We ran SevenNet-l3i5 (machine-learned potential) on CaF$_{6}$Pd [Fm$\bar{3}$m, no. 225] and found that its V/N is 18.3 Å³ per atom. Experiment gives CaF6Pd (R-3) a volume of 14.18 Å³/atom (diffraction).
We ran DFT-r2SCAN on a nitrogen substitutional on oxygen (4-fold site) in C$_{2}$NaO$_{2}$ [P2$_{1}$/c, no. 14] (N doping level: 6.25%) and found that its total spin moment per cell is 1 μ_B and its maximum local spin moment is 0.304 μ_B.
When Mg2InAl [I4/mmm] is calculated with DFT-r2SCAN, the ε′(633 nm) is -33 and the imaginary permittivity ε″ at 633 nm is 35.
When InNaSe$_{2}$ [I$\bar{4}$2d, no. 122] is calculated with DFT-PBEsol, the hole effective mass (harmonic mean over directions) is 0.470 m0.
When Li$_{3}$PTe$_{4}$ [I$\bar{4}$2m, no. 121] is calculated with r2SCAN+D3(BJ), the wavenumber of the lowest-lying optical phonon at the Brillouin zone centre (negative if imaginary) is 28.04 cm-1, the mean electronic dielectric constant ε$_{∞}$ is 6.602 and the static refractive index n(0) averaged over directions is 2.570.
We ran PET-OMat-S (machine-learned potential) on Bi$_{2}$Mn$_{6}$Ni [P$\bar{6}$2m, no. 189] (remark: doubtful: it relaxed to a cell whose proportions differ from the given one's by over 8%) and found that its heat of formation is 0.35 eV per atom.
We ran DFT-r2SCAN on SrAg2 [P6/mmm] and found that its interband imaginary permittivity ε″ at 0.5 eV is 43, its interband imaginary permittivity ε″ at 0.75 eV is 14, its interband imaginary permittivity ε″ at 1 eV is 6.5, its interband imaginary permittivity ε″ at 1.25 eV is 12, its interband imaginary permittivity ε″ at 1.5 eV is 19 and its interband imaginary permittivity ε″ at 2 eV is 13.
When AlCr$_{2}$O$_{6}$Sc [R3, no. 146] is calculated with r2SCAN+U, the net magnetization is 0.71 T.
We ran MACE-MPA-0 (machine-learned potential) on Ge$_{2}$YZn$_{2}$ [P$\bar{3}$m1, no. 164] and found that its Hill-averaged shear modulus G$_{H}$ is 22.61 GPa, its VRH Young's modulus is 61.29 GPa, its stiffness matrix element C11 is 128.9 GPa, its stiffness matrix element C12 is 39.98 GPa, its stiffness matrix element C13 is 43.82 GPa and its stiffness matrix element C33 is 122.8 GPa.
When sodium hexafluorotitanate [P321, no. 150] is calculated with DFT-r2SCAN (remark: signs depend on the cell's orientation), the second-order non-linear optical coefficient d11 is 0.02 pm/V.
When the discandium carbide(10$\bar{1}$0) surface [P$\bar{3}$m1, no. 164] (8.5-Å-thick slab) is calculated with SevenNet-l3i5 (machine-learned potential), the surface energy per unit area is 1.11 J m⁻².
We ran r2SCAN+rVV10 on NdCd (110) (Pm$\bar{3}$m) on top of SrCu$_{2}$O$_{2}$ (100) (I4$_{1}$/amd) and found that its shortest interatomic distance across the interface is 2.28 Å and its interface dipole is 1.15 eV.
When amorphous Al$_{2}$O$_{3}$-SiO$_{2}$-HfO$_{2}$-Ta$_{2}$O$_{5}$ (molar ratio 37:39.1:15.9:8) is calculated with DFT-r2SCAN (remark: a learned potential made the glass), the total dielectric constant (electronic + ionic) is 8.133.
We ran DFT-r2SCAN on CsCl-type ruthenium monosilicide (-2.4% [111] uniaxial strain) and found that its wavenumber of the lowest-lying optical phonon at the Brillouin zone centre (negative if imaginary) is 214.2 cm-1.
We ran DFT-r2SCAN on BaKP [F$\bar{4}$3m, no. 216] and found that its Hill-averaged shear modulus G$_{H}$ is 12.36 GPa, its VRH Young's modulus is 32.02 GPa, its stiffness matrix element C11 is 49.14 GPa, its stiffness matrix element C12 is 14.51 GPa and its stiffness matrix element C44 is 9.84 GPa.
We ran r2SCAN+rVV10 on Al2SbAs [P-4m2] and found that its pressure coefficient dω/dp of the highest optical phonon is 5.3 cm-1/GPa, its mode gamma of the highest-energy phonon is 0.95, its lowest mode Grüneisen parameter γ$_{i}$, excluding modes below 50 cm-1 is -1.6 and its bulk modulus is 66 GPa.